First-principles data

Zr2CI2 in P-3m1
functional: r2SCAN+rVV10
atomic volume: 22.9 Å³/atom

Al2PSb in P3m1, at 1 GPa
functional: DFT-PBEsol
atomic volume: 24.2 Å³/atom

Li3Sb in Fm-3m, -1.6% uniaxial strain along [110]
functional: DFT-PBEsol
atomic volume: 16.9 Å³/atom
measured: unstrained Li3Sb (Fm-3m): volume 17.75 Å³/atom (diffraction)

MoRhGeAs in P21/m
functional: DFT (r2SCAN)
atomic volume: 15.8 Å³/atom

Mo3As2O12 in P31m
functional: DFT-PBE
atomic volume: 16.5 Å³/atom

LiMgPtSn in F-43m
functional: DFT (r2SCAN)
atomic volume: 16.7 Å³/atom
measured: volume 16.36 Å³/atom (diffraction)

BaNbS3 in P63/mmc
functional: r2SCAN+rVV10
atomic volume: 23.2 Å³/atom

marcasite-type RuAs2 in Pnnm, -0.75% biaxial strain in the (100) plane
functional: DFT-PBEsol
atomic volume: 16.4 Å³/atom
measured: unstrained RuAs2 (Pnnm): volume 16.61 Å³/atom (diffraction)

A15 V3Sn
functional: DFT-PBEsol
atomic volume: 14.7 Å³/atom
measured: volume 15.23 Å³/atom (diffraction)

ZnNiTe in F-43m
functional: r2SCAN+rVV10
atomic volume: 17.4 Å³/atom

KInTe2 in I-42d
functional: DFT-PBE
atomic volume: 42.8 Å³/atom
measured: KInTe2 (I4/mcm): volume 33.78 Å³/atom (296 K, diffraction)

cubic ZnTe
functional: DFT (LDA)
atomic volume: 27.1 Å³/atom
measured: volume 28.08 Å³/atom (diffraction)